First-principles data

Task: estimate the r2SCAN+U result for Pu3Br3F5 (P-62m).
Answer: ΔE_hull 89 meV/atom, density of states at the Fermi level 0.89 per eV per atom, bare electronic specific heat coefficient γ 23.0 mJ/(mol K²), D_calc 6.49 g/cc and density of states at the Fermi level with spin-orbit coupling 0.88 per eV per atom

Q: What does DFT-r2SCAN give for BaRh2B2 (I4/mmm, #139)?
A: The mean atomic volume Vat (T = 300 K) is 17.67 Å^3/atom, the ρ(300 K) is 6.86 g/cc, the static-lattice bulk modulus is 91 GPa, the bulk modulus at 0 K is 89 GPa, the bulk modulus at 300 K is 87 GPa and the Cp(300 K) is 105.0 J/(mol K).
Measurements on BaRh2B2 (I4/mmm) find a volume of 17.24 Å³/atom (diffraction).

Task: estimate the PBEsol+DMFT result for PtNiCu2 (Pmm2, #25).
Answer: γel 17.256 mJ/(mol K²)

Task: estimate the r2SCAN+rVV10 result for La3CuGeSe7 (P6_3, #173).
Answer: heat capacity Cv at 50 K 118 J/(mol K), heat capacity Cv at 100 K 216 J/(mol K), heat capacity Cv at 200 K 272 J/(mol K), heat capacity Cv at 298 K 287 J/(mol K), heat capacity Cv at 600 K 296 J/(mol K) and heat capacity Cv at 1000 K 298 J/(mol K)